DFT results

| Formula | Symmetry | System | measured | Functional | Result |
|---|---|---|---|---|---|
| Zn₂PN₃ | Cmc2₁ | +2% biaxial strain in (010), no Poisson relaxation | unstrained Zn2PN3 (Cmc21): band gap = 3.8 eV (powder, 295 K, diffuse reflectance) | B1WC | calculated band gap 3.72 eV |
| LaCu₂Si | R3̄m | - | - | DFT-r2SCAN | CIE L* 77; colour parameter a* -4; b* value 9; CIELAB chroma C* 10 |